Simulation summary

* Al₂Ga₄P₅Sb (space group Pm, monoclinic): GFN1-xTB (tight binding) lowest ω_opt(Γ) (< 0 if imaginary) 34.02 1/cm
* niccolite (nickel arsenide): GGA-PBEsol lowest ω_opt(Γ) (< 0 if imaginary) 113.3 1/cm
* NaTl-type GaLi, (001) plane strained biaxially by -1%: vdW-DF2 lowest ω_opt(Γ) (< 0 if imaginary) 145.9 1/cm
* WTaC (space group P3m1, trigonal): GGA-PBEsol lowest ω_opt(Γ) (< 0 if imaginary) 145.1 1/cm, ρab (phonon-limited, 300 K) 11.74 μΩ-cm, c-axis ρe-ph at 300 K 9.012 μΩ-cm, electron-phonon coupling constant λ 0.326, mean free path le of conduction electrons at 300 K 10.70 nm
* SnZrO3 (space group R3m), -0.5% biaxial strain in the (0001) plane: r2SCAN meta-GGA lowest ω_opt(Γ) (< 0 if imaginary) 151.2 1/cm, mean high-frequency relative permittivity 5.322, mean long-wavelength refractive index 2.307, birefringence Δn (ne − no) -0.105
* W₂CSi (space group P6̄m2, hexagonal): r2SCAN meta-GGA lowest ω_opt(Γ) (< 0 if imaginary) 145.9 1/cm, ρab (phonon-limited, 300 K) 29.14 μΩ-cm, c-axis ρe-ph at 300 K 12.15 μΩ-cm, electron-phonon coupling constant λ 0.328, mean free path le of conduction electrons at 300 K 8.375 nm
* matlockite-type CaFCl, (001) plane strained biaxially by -1.5%: GGA-PBEsol lowest ω_opt(Γ) (< 0 if imaginary) 145.9 1/cm, isotropic average of the lattice thermal conductivity tensor at 300 K 4.168 W/(m K), in-plane (⊥ c) lattice thermal conductivity at 300 K 5.127 W/(m K), lattice thermal conductivity in the c direction at 300 K 2.251 W/(m K), average κL at 300 K (isotopically pure) 4.225 W/(m K)
* titanium orthosilicate (space group P4̄2₁m, tetragonal): rigid-ion Morse (force field) lowest ω_opt(Γ) (< 0 if imaginary) 159.2 1/cm
* cubic perovskite cesium magnesium fluoride: GGA-PBEsol lowest ω_opt(Γ) (< 0 if imaginary) 150.3 1/cm, isotropic average of the lattice thermal conductivity tensor at 300 K 3.635 W/(m K), average κL at 300 K (isotopically pure) 3.650 W/(m K)
* VNb2CN2 (space group I4/mmm): PET-MAD-S 1.6 (machine-learned potential) lowest ω_opt(Γ) (< 0 if imaginary) 107.1 1/cm
* Al₅MoWTi (space group P4/mmm, tetragonal): GGA-PBEsol lowest ω_opt(Γ) (< 0 if imaginary) 114.6 1/cm
* wurtzite AlSb (space group P63mc), +1% biaxial strain in the (11-20) plane: GGA-PBEsol lowest ω_opt(Γ) (< 0 if imaginary) 45.57 1/cm
* TaMoC₂ (space group R3m, rhombohedral): GGA-PBEsol lowest ω_opt(Γ) (< 0 if imaginary) 94.57 1/cm
* Pb₂GeSiO₈ (space group Cmm2, orthorhombic), at the lattice parameters of Sn₂GeSiO₈: GGA-PBEsol lowest ω_opt(Γ) (< 0 if imaginary) -78.41 1/cm
* tin(IV) selenide, freestanding sheet: GGA-PBEsol lowest ω_opt(Γ) (< 0 if imaginary) 109.0 1/cm
* Nb2MoCN2 (space group P-6m2): MACE-MPA-0 (machine-learned potential) lowest ω_opt(Γ) (< 0 if imaginary) 104.7 1/cm
* BAlP₂ (space group P4̄m2, tetragonal): GGA-PBEsol lowest ω_opt(Γ) (< 0 if imaginary) 101.3 1/cm, isotropic average of the lattice thermal conductivity tensor at 300 K 42.51 W/(m K), in-plane (⊥ c) lattice thermal conductivity at 300 K 51.33 W/(m K), lattice thermal conductivity in the c direction at 300 K 24.87 W/(m K), average κL at 300 K (isotopically pure) 43.11 W/(m K)
* delafossite copper(I) aluminate (space group R3̄m, rhombohedral): GGA-PBEsol lowest ω_opt(Γ) (< 0 if imaginary) 151.7 1/cm, isotropic average of the lattice thermal conductivity tensor at 300 K 61.96 W/(m K), in-plane (⊥ c) lattice thermal conductivity at 300 K 56.03 W/(m K), lattice thermal conductivity in the c direction at 300 K 73.83 W/(m K), average κL at 300 K (isotopically pure) 62.82 W/(m K); vs expt.: thermal conductivity 3.5 W/(m K) (delafossite, 298 K, bulk material), thermal conductivity 3.5 W/(m K) (delafossite, 298 K)
* InCuPt₂ (space group P4/mmm, tetragonal): GGA-PBEsol lowest ω_opt(Γ) (< 0 if imaginary) 98.68 1/cm
* GeCoSi (space group F-43m): PET-OMat-S (machine-learned potential) lowest ω_opt(Γ) (< 0 if imaginary) 231.2 1/cm
* KS₃Br (space group R3m, rhombohedral): GGA-PBEsol lowest ω_opt(Γ) (< 0 if imaginary) -78.56 1/cm
* ordered In₀.₅Ga₀.₅Sb (space group P4/mmm, tetragonal): GGA-PBE lowest ω_opt(Γ) (< 0 if imaginary) -108.7 1/cm
* layered lithium cobaltate, at 1.5 GPa: GGA-PBEsol lowest ω_opt(Γ) (< 0 if imaginary) 251.3 1/cm, isotropic average of the lattice thermal conductivity tensor at 300 K 30.64 W/(m K), in-plane (⊥ c) lattice thermal conductivity at 300 K 41.88 W/(m K), lattice thermal conductivity in the c direction at 300 K 8.173 W/(m K), average κL at 300 K (isotopically pure) 31.18 W/(m K); vs expt.: LiCoO2 (R-3m) at ambient pressure: thermal conductivity 4 W/(m K) (polycrystal, 280 K, steady-state)
* beta′-AgMg, (001) plane strained biaxially by +3%: r2SCAN meta-GGA (remark: doubtful: the k-mesh, or the interpolation on it, may be too coarse) lowest ω_opt(Γ) (< 0 if imaginary) 190.5 1/cm, ρab (phonon-limited, 300 K) 4.178 μΩ-cm, c-axis ρe-ph at 300 K 4.160 μΩ-cm, electron-phonon coupling constant λ 0.260, mean free path le of conduction electrons at 300 K 23.57 nm; vs expt.: unstrained AgMg (Pm-3m): resistivity 4.873 μΩ cm
* AlB2-type niobium diboride (space group P6/mmm, hexagonal), uniaxial ε_[112̄0] = +2%, ε⊥ = 0: r2SCAN meta-GGA lowest ω_opt(Γ) (< 0 if imaginary) 395.9 1/cm, electron-phonon coupling constant λ 0.844, mean free path le of conduction electrons at 300 K 6.265 nm; vs expt.: unstrained NbB2 (P6/mmm): electron–phonon coupling constant 0.36 (polycrystal, by McMillan's formula, McMillan formula from calorimetric Tc and Debye temperature)
* β-sodium disulfide, uniaxial ε_[0001] = +1%, ε⊥ = 0: GGA-PBE lowest ω_opt(Γ) (< 0 if imaginary) 63.67 1/cm
* PdIn (space group P6̄m2, hexagonal): PET-OMat-S (machine-learned potential) lowest ω_opt(Γ) (< 0 if imaginary) 113.1 1/cm
* wurtzite CdS (space group P63mc): GGA-PBE lowest ω_opt(Γ) (< 0 if imaginary) 43.74 1/cm
* hcp Pb (space group P63/mmc): GGA-PBEsol lowest ω_opt(Γ) (< 0 if imaginary) 21.59 1/cm
* TiSiC₂ (space group R3m, rhombohedral): GGA-PBEsol lowest ω_opt(Γ) (< 0 if imaginary) 163.6 1/cm, isotropic average of the lattice thermal conductivity tensor at 300 K 104.7 W/(m K), in-plane (⊥ c) lattice thermal conductivity at 300 K 128.3 W/(m K), lattice thermal conductivity in the c direction at 300 K 57.57 W/(m K), average κL at 300 K (isotopically pure) 116.0 W/(m K)
* gallium(III) arsenide, under uniaxial strain of +2.4% in the [110] direction: bond-order (force field) lowest ω_opt(Γ) (< 0 if imaginary) 300.8 1/cm
* Ti₂WZrC₄ (space group I4̄m2, tetragonal): PET-MAD-S 1.6 (machine-learned potential) lowest ω_opt(Γ) (< 0 if imaginary) 142.7 1/cm